DFT (r2SCAN) run on B2 CaCd (Pm-3m) finished: lattice constant a = 3.816 Å, density = 4.556 g/cm³, mean distance to the nearest neighbour = 3.305 Å, mean distance from Cd to its 8 nearest neighbours = 3.305 Å; vs measured: a = 3.83 Å (bcc)
DFT (r2SCAN) run on Ir₂InYO₇ (Imma, No. 74) finished: lattice constant a = 7.009 Å, lattice constant b = 7.248 Å, lattice constant c = 10.07 Å, density = 9.092 g/cm³, mean distance to the nearest neighbour = 2.027 Å
rVV10 run on GdPd (Cmcm) finished: lattice constant a = 3.802 Å, lattice constant b = 10.812 Å, lattice constant c = 4.581 Å; vs measured: a = 3.736, b = 10.55, c = 4.548 Å (diffraction, on the paper's own axes)
DFT (PBEsol) run on TlLiO₂ (P3m1, No. 156) finished: lattice constant a = 3.346 Å, lattice constant c = 5.312 Å, density = 7.845 g/cm³, mean distance to the nearest neighbour = 2.033 Å
DFT (r2SCAN) run on In₃Y₉N₂ (P-3m1, No. 164), oxygen substituting for nitrogen (O_N), 1 in 4 finished: lattice constant a = 6.832 Å, lattice constant c = 8.390 Å, mean distance from the doped site to its 6 nearest neighbours = 2.408 Å, change in volume per atom = -0.331 %
DFT (PBEsol) run on TlRuOCl₄, sulfur substituting for chlorine (S_Cl) in a sheet, 1 in 16 finished: lattice constant a = 3.646 Å, lattice constant b = 6.954 Å, height between the outermost atoms = 3.620 Å, mean distance from the doped site to its nearest neighbour = 2.246 Å, change in area per atom = -1.418 %
DFT (r2SCAN) run on In₄Pt₃IrSr₂ (P-4m2, No. 115) (remark: doubtful: the k-mesh, or the interpolation on it, may be too coarse) finished: lattice constant a = 4.543 Å, lattice constant c = 11.13 Å, shortest distance from Sr to its first shell of neighbours = 3.441 Å, longest distance from Sr to its first shell of neighbours = 3.707 Å
DFT (LDA) run on SrMg3SiN4 (I41/a) finished: lattice constant a = 11.388 Å, lattice constant c = 13.402 Å; vs measured: a = 11.495, c = 13.512 Å (293 K, diffraction)
DFT (r2SCAN) run on MgPb3S3Se (R3m) finished: lattice constant a = 4.106 Å, lattice constant c = 41.12 Å
DFT (PBEsol) run on In₂EuAs₂ (P6₃/mmc, No. 194) finished: lattice constant a = 4.210 Å, lattice constant c = 17.504 Å; vs measured: a = 4.205, c = 17.887 Å (hexagonal)
DFT (r2SCAN) run on Mo₃Nb₂Ta (P2/m, No. 10), -1% biaxial strain in the (001) plane finished: lattice constant a = 2.793 Å, lattice constant b = 4.442 Å, lattice constant c = 8.029 Å, density = 10.91 g/cm³, mean distance to the nearest neighbour = 2.743 Å, shortest distance from Mo to its first shell of neighbours = 2.741 Å
DFT (r2SCAN) run on CsMgTlF4 (I4mm) finished: lattice constant a = 4.076 Å, lattice constant c = 14.95 Å, density = 5.852 g/cm³, mean distance to the nearest neighbour = 2.236 Å
r²SCAN+rVV10 run on HfNbS4 (P-3m1), +2.4% uniaxial strain along [1-100] finished: lattice constant a = 3.569 Å, lattice constant c = 23.43 Å, density = 5.210 g/cm³, mean distance to the nearest neighbour = 2.511 Å, shortest distance from Hf to its first shell of neighbours = 2.517 Å, longest distance from Hf to its first shell of neighbours = 2.536 Å